Calculated properties

r²SCAN+rVV10 predicts that Nb6EuCs2Br18 [R-3] has a site moments (Eu) of 6.78 μB. DFT (r2SCAN) gives Au3Pd4Fe [P4/mmm] a site moments (Fe) of 3.44 μB. r²SCAN+rVV10 predicts that K2Th2PuTe6 [C2/m] has a site moments (Th) of 0.08 μB and a site moments (Pu) of 5.36 μB. Experimentally, UOSe (P4/nmm) has an ordered moment of 2.21 μB (for U, 4.2 K). DFT (r2SCAN) predicts that uranium oxide selenide (UOSe) [P4/nmm] has a site moments (U) of 1.73 μB, a site moments (O) of -0.05 μB and a site moments (Se) of -0.05 μB. DFT (r2SCAN) predicts that Ru2MnV [Fm-3m] has a site moments (V) of 0.44 μB and a site moments (Mn) of 3.56 μB. DFT (r2SCAN) gives La6YIn5 [Cmmm] a site moments (Y) of 0.27 μB. DFT (r2SCAN) gives BiCaBa2O6 [R-3] a site moments (O) of 0.16 μB. DFT (r2SCAN) gives Co3ZrHf2 [P4/mmm] a site moments (Hf) of -0.19 μB and a site moments (Zr) of -0.20 μB. DFT (r2SCAN) predicts that RhNi6Fe [P-6m2] has a site moments (Fe) of 3.23 μB and a site moments (Rh) of 0.91 μB. r²SCAN+rVV10 gives V2AgTe4 [I41/amd] a site moments (Ag) of -0.04 μB, a site moments (V) of 1.97 μB and a site moments (Te) of -0.13 μB. DFT (r2SCAN) gives Cu3Li4KF12 [Im-3] a site moments (Cu) of 0.52 μB and a site moments (F) of 0.04 μB. DFT (r2SCAN) gives V5Cr4Rh [P4/mmm] a site moments (Rh) of 0.04 μB. r²SCAN+U predicts that MoTl2LiF6 [Fm-3m] has a site moments (Mo) of 1.76 μB and a site moments (F) of 0.03 μB. r²SCAN+U+rVV10 predicts that CrMgKBr6 [P-31c] has a site moments (Cr) of 2.91 μB. DFT (r2SCAN) gives Rh3Co3Ta2 [Pmmm] a site moments (Ta) of -0.25 μB. DFT (r2SCAN) predicts that Pt6La4O19 [I23] has a site moments (Pt) of 0.13 μB.